First-principles data

We ran HSEsol on trirutile-type NiTa<sub>2</sub>O<sub>6</sub> and found that its Debye temperature is 509 K.
We ran r2SCAN on FeCu<sub>5</sub>Ga<sub>2</sub> [P4/mmm] and found that its net moment is 0.32 μB per atom.
Experiment gives unstrained Te (crystalline tellurium, P3121) a highest zone-centre phonon of 142 cm⁻¹ (Raman scattering). When Te [P3<sub>1</sub>21] (shear strain of +4.5% between the [0001] and [1-100] directions) is calculated with optB88-vdW (remark: without LO-TO splitting), the top optical phonon is 130 cm⁻¹.
When a self-trapped hole polaron in Ba<sub>8</sub>In<sub>8</sub>O<sub>19</sub> [Cm] is calculated with r2SCAN, the trapping energy is 0.62 eV, the level above valence band is 1.40 eV and the distortion energy is 0.78 eV.
When cubic KHgF<sub>3</sub>(110) on cubic zinc selenide (110) is calculated with r²SCAN+rVV10 with HSE06 band edges, the valence offset (film less substrate) is -1.10 eV and the conduction offset (film less substrate) is -1.28 eV.
We ran r²SCAN+U on SrNi2TeO6 [R3] and found that its mean Bader charge (Sr) is 1.62 e, its mean Bader charge (Ni) is 1.36 e, its mean Bader charge (Te) is 3.36 e and its mean Bader charge (O) is -1.28 e.
When Ge<sub>3</sub>Sn<sub>2</sub>S<sub>3</sub>Se<sub>2</sub> [R3m] (at a pressure of 2 GPa) is calculated with PET-OMAD-S (machine-learned potential), the lowest optical phonon at the zone centre (negative if imaginary) is 40.85 cm⁻¹.
When conduction electrons in ZnInGaTeS<sub>3</sub> [P1] is calculated with r²SCAN + spin-orbit coupling, the Seebeck coefficient at 900 K (doping 1e+18 per cm³) is -470 μV/K, the Seebeck coefficient at 900 K (doping 1e+19 per cm³) is -279 μV/K and the Seebeck coefficient at 900 K (doping 1e+20 per cm³) is -136 μV/K.
We ran r²SCAN+rVV10 on P4/nmm ThOTe(001) on F-43m InP(100) and found that its work of separation is 0.57 J/m², its shortest distance across is 3.07 Å and its interface dipole is -0.03 eV.
We ran HSE06 on Fe<sub>6</sub>PdPt<sub>3</sub>Ni<sub>4</sub> [P1] and found that its net moment is 1.71 μB per atom.
Measurements on LaCuOS (P4/nmm) find a = 3.999, c = 8.522 Å (polycrystal, X-ray diffraction). When LaCuOS [P4/nmm] is calculated with rev-vdW-DF2, the lattice constant a is 3.975 Å and the lattice constant c is 8.450 Å.
We ran PET-OMAD-S (machine-learned potential) on ZnO [R3m] and found that its lowest optical phonon at the zone centre (negative if imaginary) is 64.11 cm⁻¹.
When the (01-12) face of delafossite CoPdO<sub>2</sub> [R-3m] (O termination above CoPd) is calculated with r²SCAN+U, the surface energy is 1.49 J/m².
We ran r2SCAN on ScZrTiOs<sub>2</sub>Ir [P4mm] and found that its density is 12.86 g/cm³, its energy above competing phases is 82 meV/atom, its cohesive energy is 7.03 eV/atom and its states at Fermi level is 0.27 per eV per atom.
We ran r²SCAN+rVV10 on BaSrAs<sub>2</sub> [P-62m] and found that its mean phonon frequency (Ba) is 98 cm-1, its mean phonon frequency (Sr) is 101 cm-1 and its mean phonon frequency (As) is 127 cm-1.
When CuSbSe<sub>2</sub> [Pm] is calculated with r²SCAN+rVV10, the colour CIELAB (L*) is 71, the colour CIELAB (a*) is -1, the colour CIELAB (b*) is 0.00 and the colour CIELAB (C*) is 1.